rhombohedral RbLaO2 in R-3m, rhombohedral | r2SCAN | mean atomic volume 19.9 A^3/atom [expt.: volume 19.82 Å³/atom (diffraction)]
orthorhombic SrLaAlO4 in Cmcm, orthorhombic | r2SCAN | density ρ 5.94 g/cm3 | cohesive energy of the solid 6.40 eV atom⁻¹ [expt.: SrLaAlO4 (tetragonal, I4/mmm): density 5.93 g/cm³]
rhombohedral Ba2NbSbO6 in R3, rhombohedral | PBE | density ρ 5.76 g/cm3 | energy relative to the most stable decomposition products 80 meV atom⁻¹ | cohesive energy of the solid 5.68 eV atom⁻¹
Hf2AlB2 in P-6m2 | r2SCAN | mean atomic volume 13.9 A^3/atom
rhombohedral Li2Si4O9 in R3, rhombohedral | r2SCAN+rVV10 | ΔHf -2.88 eV atom⁻¹
tetragonal ordered In0.5Al0.5P in P-4m2, tetragonal, +1.6% equibiaxial strain in (100) | PBEsol | VRH Poisson's ratio 0.268 | longitudinal wave velocity of the polycrystalline aggregate 5.746 km s⁻¹ | aggregate shear-wave velocity VS 3.234 km s⁻¹ | ΘD (elastic) 375.4 K
magnesite (MgCO3), +1.6% equibiaxial strain in (10-10) | PBEsol | wavenumber of the lowest-lying optical phonon at the Brillouin zone centre (negative if imaginary) 200.5 cm^-1 | directionally averaged lattice thermal conductivity κL at 300 K 13.15 W m⁻¹ K⁻¹ | lattice contribution to the thermal conductivity normal to the c axis at 300 K 13.31 W m⁻¹ K⁻¹ | c-axis phonon thermal conductivity κph at T = 300 K 12.83 W m⁻¹ K⁻¹ | directionally averaged lattice thermal conductivity at 300 K without isotope scattering 13.43 W m⁻¹ K⁻¹ [expt.: unstrained MgCO3 (magnesite, R-3c): thermal conductivity 5.83 W/(m K), thermal conductivity 5.83 W/(m K) (polycrystal, 298 K, average over crystal orientations)]
CaPdSb in F-43m | r2SCAN, from the optical spectrum | conduction-electron plasma energy 4.68 eV
rhombohedral LaSmThAl6 in R3m, rhombohedral | r2SCAN (remark: 4f moments left out) | net magnetization 0.00 Bohr magnetons per atom
face-centered cubic Ir, +1.2% axial strain in the [001] direction | AM05 | computed energy gap 0.00 eV [expt.: unstrained Ir (fcc, Fm-3m): band gap 0 eV (a metal, no gap)]
B2 CoGa | LDA | DOS within ~0.2 eV of EF 0.599 states/eV per atom | avg. Fermi velocity vF 2.853 10⁵ m/s
rhombohedral ordered Sn0.75Si0.25O2 in R-3, rhombohedral | LAK (remark: doubtful: the k-points may have missed a band edge, or a crossing of bands) | orientationally averaged effective hole mass (harmonic average) 3.280 m₀